DFT results

With r²SCAN, we obtain for monoclinic PtPd8Sb2 (C2/m) an energy above the ground-state hull of 52 meV/atom, a cohesive energy (E_coh) of 4.24 eV per atom, a density of states at the Fermi level of 0.60 per eV per atom, a band value of the electronic specific heat coefficient of 15.6 mJ/(mol K²), a density of 12.04 g cm⁻³ and an E_form (SOC) of -0.270 eV per atom.

With r²SCAN, we obtain for trigonal InPd3Zr2 (P-3m1) an energy above the ground-state hull of 62 meV/atom, a cohesive energy (E_coh) of 5.04 eV per atom, a density of states at the Fermi level of 0.62 per eV per atom, a band value of the electronic specific heat coefficient of 8.76 mJ/(mol K²) and a density of 9.33 g cm⁻³.

With r²SCAN, we obtain for tetragonal CuPd9Mg2 (P4/mmm) an energy above the ground-state hull of 16 meV/atom, a cohesive energy (E_coh) of 4.01 eV per atom, a density of states at the Fermi level of 0.91 per eV per atom, a band value of the electronic specific heat coefficient of 25.8 mJ/(mol K²) and a density of 9.99 g cm⁻³.

With r²SCAN, we obtain for Mg2Sn5 (P4/mbm) an energy above the ground-state hull of 122 meV/atom, a cohesive energy (E_coh) of 2.81 eV per atom, a density of states at the Fermi level of 0.41 per eV per atom, a band value of the electronic specific heat coefficient of 6.79 mJ/(mol K²), a density of 6.00 g cm⁻³ and an E_form (SOC) of 0.013 eV per atom.

Calculations on CuRh2Se4 (Fd-3m) with r²SCAN yield an energy above the ground-state hull of 0.0 meV/atom, a cohesive energy (E_coh) of 4.04 eV per atom, a density of states at the Fermi level of 0.75 per eV per atom, a band value of the electronic specific heat coefficient of 12.46 mJ/(mol K²) and a density of 7.11 g cm⁻³. Experiment gives it a Sommerfeld coefficient of 21.07 mJ/(mol K²) (at up to 6 K, from the heat capacity, on a polycrystal).

With r²SCAN, we obtain for tetragonal PdCaP (I41md) an energy above the ground-state hull of 5 meV/atom, a cohesive energy (E_coh) of 4.32 eV per atom, a density of states at the Fermi level of 0.33 per eV per atom, a band value of the electronic specific heat coefficient of 2.34 mJ/(mol K²) and a density of 4.99 g cm⁻³.

With r²SCAN, we obtain for CaSc4O6 (Cmcm) an energy above the ground-state hull of 50 meV/atom, a cohesive energy (E_coh) of 6.67 eV per atom, a density of states at the Fermi level of 0.32 per eV per atom, a band value of the electronic specific heat coefficient of 8.2 mJ/(mol K²) and a density of 4.11 g cm⁻³.

With r²SCAN, we obtain for cubic BiPd4La (F-43m) an energy above the ground-state hull of 104 meV/atom, a cohesive energy (E_coh) of 4.33 eV per atom, a density of states at the Fermi level of 1.22 per eV per atom, a band value of the electronic specific heat coefficient of 17.28 mJ/(mol K²), a density of 10.97 g cm⁻³ and an E_form (SOC) of -0.552 eV per atom.